Reported measurements

formula, source, unit cell volume [Å³]
"Na2Te4O9 (Pccn, 120 atoms per cell, 298 K, diffraction)", lab-measured, 1860